First-principles data

[r²SCAN] Sc3MnNi2 (P4/mmm): modulus of rigidity (G) = 47.0 GPa, Young modulus = 120 GPa, lateral contraction ratio ν = 0.28, density = 5.05 g cm⁻³, bulk modulus B = 88.4 GPa, universal elastic anisotropy index = 0.15
[r²SCAN] Sc2IrGa (P4/mmm) (remark: elastically unstable): density = 8.29 g cm⁻³
[r²SCAN+U shifted to the HSE06 gap] SrMn3O(PO4)3 (P21/m): principal refractive index at 589 nm (22° from a) = 1.78, n(589 nm) at 29° from c = 2.01, refractive index for 589 nm light polarised parallel to the b-axis = 2.01
[GGA-PBEsol] Nb3Mo2Cu2 (R3m), at 4.5 GPa (remark: doubtful: the average over energy may be far from the value at the Fermi level itself, and can even change the other way): N(E) within ~0.2 eV of EF = 1.096 states/eV per atom
[r²SCAN] Ti3Ni2Pd2As4 (Pm): elastic modulus c44 = 63.4 GPa, elastic modulus c55 = 63.1 GPa, elastic modulus c66 = 76.1 GPa, elastic modulus c15 = -0.7 GPa, elastic modulus c25 = 2.4 GPa, elastic modulus c35 = -8.1 GPa
[r²SCAN] Ba3CaPt8 (R3m): spectral position of the reflectivity minimum = 420 nm, R_min at the reflectivity dip = 38 %
[r²SCAN+U] montroseite VO(OH): magnetic moment per atom = 0.50 μB per atom
[r²SCAN+rVV10 with HSE06 band edges] BaSe2 (C2/c), As-for-Se substitution: N_unpaired (q = +1) = 0.00, N_unpaired (q = 0) = 1, N_unpaired (q = -1) = 0.00
[HSE06 + spin-orbit coupling] Cu2MgSnTe4 (I-4), positive charge carriers (holes): Seebeck coefficient S at T = 600 K and doping concentration 1e+18 cm⁻³ = 483 uV/K, Seebeck coefficient S at T = 600 K and doping concentration 1e+19 cm⁻³ = 346 uV/K, Seebeck coefficient S at T = 600 K and doping concentration 1e+20 cm⁻³ = 170 uV/K, Seebeck coefficient S at T = 600 K and doping concentration 1e+21 cm⁻³ = 60 uV/K
[r²SCAN+D3(BJ)] Sn2GeSe6 (C2/m), freestanding sheet, layer count 1: cleaving energy = 0.30 J m-2
[r²SCAN] Sc2IrPt (P4/mmm): optical reflectivity R at 450 nm = 28 %, optical reflectivity R at 550 nm = 50 %, optical reflectivity R at 633 nm = 62 %, optical reflectivity R at 650 nm = 64 %
[HSE06] Ag2AlH5 (P4/mmm) (remark: doubtful: it includes the strain energy of another functional's geometry): ΔHf = 0.43 eV atom⁻¹
[r²SCAN] Ba2PdCuAl6 (R-3m): spectral position of the reflectivity minimum = 650 nm, R_min at the reflectivity dip = 54 %
[LDA] Rb3CuI2 (Immm), +1.5% equibiaxial strain in (001): wavenumber of the lowest-lying optical phonon at the Brillouin zone centre (negative if imaginary) = 33.70 cm^-1
[r²SCAN] alpha-Ta2C (P-3m1): ΔHf = -0.70 eV atom⁻¹ [experimental value: formation enthalpy -200 kJ/mol (derived from data at 1,740 to 1,900 K, at 298 K, from equilibrium pressures of CO)]
[r²SCAN] YSc2MgGa4 (R-3m): CIELAB lightness = 81, color coordinate a* = 1, color parameter b* = 1, CIELAB chroma C* = 1
[r²SCAN] Cs3AcNp2O9 (P-3m1), 237Np Mössbauer effect: Np isomer shift δ (vs. NpAl2) = -58 mm/s
[GGA-PBEsol] Fe2Pd4CuPt (Cmmm), under 16 GPa: wavenumber of the lowest-lying optical phonon at the Brillouin zone centre (negative if imaginary) = 66.73 cm^-1
[r²SCAN] FeCuS (P4/nmm): cell volume per atom = 13.0 A^3/atom
[r²SCAN+U] FrMoF4 (P4/mbm): ΔHf = -2.90 eV atom⁻¹
[SOGGA] FrAgSnCl4F2 (C2): calculated energy gap = 2.06 eV
[MACE-MPA-0 (machine-learned potential)] YRh2NiB (P4/mmm): ΔHf = -0.70 eV atom⁻¹
[r²SCAN+rVV10] Tl2Te3 (C2/c): mean vibrational wavenumber of the Tl sublattice = 37 cm^-1, mean vibrational wavenumber of the Te sublattice = 82 cm^-1
[r²SCAN] K3NpSi2O8 (C2/m): closest Si–O contact distance = 1.58 Å, closest Np–O contact distance = 2.08 Å, closest K–O contact distance = 2.59 Å
[HSE06+BSE] BeS (P-3m1), -3% equibiaxial strain in (0001): exciton binding energy (lowest direct state) = 0.559 eV, n_BSE(589 nm) = 2.349
[r²SCAN] TiMoGe2Si2 (Amm2): density = 6.572 g cm⁻³, mean nearest-neighbour distance = 2.663 Å, a = 4.618 Å, length of lattice vector b = 4.646 Å, unit-cell parameter c = 8.131 Å, average distance from the Ti site to its 10 nearest neighbors = 2.683 Å
[DD-RSH-CAM] Tb3WO6(BO3) (P63), vacancy on the W sublattice (remark: further charges may be stable; 4f levels left out): (6-/2-) transition level above the valence band = 3.99 eV, (6-/2-) transition level below the conduction band = 2.20 eV
[HSE06 + spin-orbit coupling] PbZrS3 (Pnma), positive charge carriers (holes): Seebeck coefficient S at T = 600 K and doping concentration 1e+18 cm⁻³ = 625 uV/K, Seebeck coefficient S at T = 600 K and doping concentration 1e+19 cm⁻³ = 427 uV/K, Seebeck coefficient S at T = 600 K and doping concentration 1e+20 cm⁻³ = 235 uV/K, Seebeck coefficient S at T = 600 K and doping concentration 1e+21 cm⁻³ = 75 uV/K
[r²SCAN+rVV10] Ca(001) deposited on ReB2(10−10): interfacial work of separation = 2.82 J m-2, work of adhesion (capped at twice the metal surface energy) = 1.10 J m-2, equilibrium wetting angle θeq = 0 degrees, vertical distance across the interface = 2.19 Å
[r²SCAN+rVV10] VS2 (C2/m): exfoliation energy = 21.5 meV/Å², energy cost per atom of exfoliating a layer = 65 meV atom⁻¹, exfoliation energy E_exf referenced to a more stable stacking sequence = 23.8 meV/Å², Φ_monolayer = 5.72 eV, monolayer total magnetic moment = 1 μB per formula unit
[r²SCAN+rVV10 with HSE06 band edges] RbDyS2 (R-3m), Rb self-interstitial, growth conditions most conducive to defect formation: defect formation energy with EF halfway between the VBM and CBM = 1.60 eV
[HSE06] Hf3Co4Si4 (Immm), neutral vacancy on the Co sublattice, vs. pure elements, 33 atoms/cell (remark: doubtful: it includes the strain energy of another functional's geometry): E_form = 1.37 eV